Computed values

compound  symmetry  system  theory  remark  result  lab value
ScAg2Sn  Cmcm  -  r²SCAN  -  magnetization M 0.00 μ_B/atom  -
BiTeCl on InSe  -  -  r2SCAN+rVV10  -  interlayer binding energy 9.71 meV/Å^2; interface dipole barrier 0.005 eV  -
monoclinic F7HfPu  No. 4  -  r²SCAN  -  Js 0.39 T  -
monoclinic AgGaMgTe3  No. 8  -  the study of doping limits (r2SCAN+rVV10, against HSE06's band edges)  -  n-type doping limit below the CBM 0.326 eV; EF − EV at the p-type doping limit 0.02 eV  -
tetragonal Hf2ZnZr  No. 99  -  r²SCAN  -  imaginary part of the dielectric constant due to interband transitions at 0.5 eV 48; imaginary part of the dielectric constant due to interband transitions at 0.75 eV 34; imaginary part of the dielectric constant due to interband transitions at 1 eV 35; imaginary part of the dielectric constant due to interband transitions at 1.25 eV 30; imaginary part of the dielectric constant due to interband transitions at 1.5 eV 26; imaginary part of the dielectric constant due to interband transitions at 2 eV 26  -
tetragonal As2Au4Mg  No. 136  -  PBEsol  -  electronic density of states near the Fermi level (within about 0.4 eV) 0.224 states/eV per atom  -
Ta4WGeB2  I4/mcm  (001) surface  r²SCAN  on the Ta side of (001), with the saddle 0.89 eV below the gas  r2SCAN activation energy for H2O dissociation from the gas phase 0.00 eV  -
C12H9BrN2  P-1  -  r2SCAN+rVV10  -  volume 10.3 A^3/atom  volume 11.11 Å³/atom (293 K, diffraction)
rhombohedral HgO3Pb(11-20)  No. 148  5.8 Å film  SCAN  -  computed electronic band gap 0.93 eV  -
tetragonal Au3La2Sn6  No. 107  -  r²SCAN  -  number of 5s electrons per tin atom in filled states 1.5; barycentre of the filled part of the Sn 5s band referenced to the Fermi energy -7.35 eV; number of 5p electrons per tin atom in filled states 2.7; barycentre of the filled part of the Sn 5p band referenced to the Fermi energy -2.91 eV  -
orthorhombic GeSi  No. 44  -  GW (G₀W₀@r2SCAN)  -  computed electronic band gap 0.61 eV  Si0.5Ge0.5 (alloy, amorphous): optical gap 1.43 eV (film, hydrogenated a-Si,Ge:H, about 50 at.% Ge, magnetron sputtered, Tauc plot)
Sm3WO6(BO3)  P63  -  r²SCAN  signs depend on the cell's orientation  piezoelectric strain coefficient d14 -3.2 pC/N; piezoelectric strain coefficient d15 9.1 pC/N; piezoelectric strain coefficient d31 0.7 pC/N; piezoelectric strain coefficient d33 1.7 pC/N  -
HgZnTe2  Pmn21  holes  r2SCAN + spin-orbit coupling  The undoped crystal's own electrons and holes change the coefficient by 10 μV/K or more up to 10¹⁸ per cm³ at 600 K and up to 10¹⁹ at 900 K, and the second set's often at heavier doping and lower temperature too. Those values, of which some even have their sign reversed, hang on the gap, and on giving electrons and holes the same relaxation time. r2SCAN usually makes a gap too narrow. HSE06 gives these bands a gap of 0.72 eV  peak τ-scaled power factor σS²/τ at 300 K 3.4 ×10¹⁰ W/(m K² s); peak τ-scaled power factor σS²/τ at 600 K 11 ×10¹⁰ W/(m K² s); peak τ-scaled power factor σS²/τ at 900 K 21 ×10¹⁰ W/(m K² s)  -
orthorhombic BeC4O4·4H2O  No. 63  -  r2SCAN+rVV10  -  beryllium electric field gradient (Vzz) 0.063 ×10²¹ V/m²; quadrupole asymmetry parameter for beryllium 0.94; unsigned quadrupole coupling constant (QCC) of Be 0.081 MHz; frequency of the uppermost Be NQR line 0.046 MHz  -
Tm  Fm-3m  -  r²SCAN  -  imaginary part of the dielectric constant due to interband transitions at 0.5 eV 32; imaginary part of the dielectric constant due to interband transitions at 0.75 eV 29; imaginary part of the dielectric constant due to interband transitions at 1 eV 24; imaginary part of the dielectric constant due to interband transitions at 1.25 eV 24; imaginary part of the dielectric constant due to interband transitions at 1.5 eV 21; imaginary part of the dielectric constant due to interband transitions at 2 eV 15  -
purple plague (AuAl2)  -  spin-orbit: if heavy  Ziman's formula (on r2SCAN's electron-phonon coupling, with PBEsol's spin-orbit correction)  -  temperature coefficient of the phonon-limited resistivity at 300 K (r2SCAN, with any spin-orbit correction) 0.391 % per K  -
Ca3Ge0.762Sn0.238O  No. 221  random alloy  HSE06  -  computed Eg bowing factor 0.01 eV  -
Li2V3Si3O10  C2/c  -  r2SCAN+U  -  average QTAIM charge of Li 0.91 e; average QTAIM charge of V 1.55 e; average QTAIM charge of Si 3.30 e; average QTAIM charge of O -1.64 e  -
Sc7Pt2S2  Imm2  -  r²SCAN  -  N_3d(EF) of Sc in states/(eV·Sc atom) 0.94; N_5d(EF) of Pt in states/(eV·Pt atom) 0.13; N_3p(EF) of S in states/(eV·S atom) 0.032  -
rhombohedral PoSn  No. 160  -  r2SCAN+rVV10  -  avg. Bader vol. (Sn) 28.5 Å^3; avg. Bader vol. (Po) 40.1 Å^3  -
Al3NPAs  Imm2  +1% uniaxial strain along [010]  r²SCAN  -  volume 17.1 A^3/atom  -
hexagonal Al3Ba3Ga2(0001)  No. 194  top layer half a layer of Ba, then Ga  r²SCAN  -  WF 2.33 eV  -
cubic CoFeMnV  No. 216  -  r²SCAN  -  E_f -0.20 eV/atom  -
tetragonal Al6PtSr  No. 123  -  r²SCAN  -  E_f -0.54 eV/atom  -
IrGa2Al  P63/mmc  -  r²SCAN  -  E_f -0.42 eV/atom  -
tetragonal BiSb5Y8  No. 82  -  r2SCAN+rVV10  -  N_4d(EF) of Y in states/(eV·Y atom) 0.87; N_6s(EF) of Bi in states/(eV·Bi atom) 0.007; N_6p(EF) of Bi in states/(eV·Bi atom) 0.074; N_5s(EF) of Sb in states/(eV·Sb atom) 0.006; N_5p(EF) of Sb in states/(eV·Sb atom) 0.068  -
orthorhombic Al5Rh6Sc  No. 65  -  r²SCAN  -  number of 3d electrons per scandium atom in filled states 1.8; barycentre of the filled part of the Sc 3d band referenced to the Fermi energy -3.49 eV; number of 4d electrons per rhodium atom in filled states 8.5; barycentre of the filled part of the Rh 4d band referenced to the Fermi energy -3.44 eV; number of 3p electrons per aluminum atom in filled states 2.1; barycentre of the filled part of the Al 3p band referenced to the Fermi energy -4.51 eV  -
Ca3Ag8  Im-3m  dilute Mo solute  r²SCAN  it replaces Ag; with a chemical potential of -0.1 eV for the replaced atom  ΔH_sol (elemental solute reference) 2.28 eV  -
tetragonal HfInTiZr  No. 129  -  r²SCAN  -  maximum sphere-projected spin moment 0.53 μB  -
tetragonal Ru3TiV2  No. 123  -  r²SCAN  -  average QTAIM charge of Ti 1.44 e; average QTAIM charge of V 1.12 e; average QTAIM charge of Ru -1.22 e  -
Sr2BiVO6  Cmc21  holes  HSE06 + spin-orbit coupling  -  S at carrier concentration 1e+18 cm⁻³ and T = 900 K 769 μV K⁻¹; S at carrier concentration 1e+19 cm⁻³ and T = 900 K 571 μV K⁻¹; S at carrier concentration 1e+20 cm⁻³ and T = 900 K 372 μV K⁻¹; S at carrier concentration 1e+21 cm⁻³ and T = 900 K 168 μV K⁻¹  -
monoclinic GeS2TeY4  No. 10  -  HSE06  -  computed electronic band gap 0.00 eV  -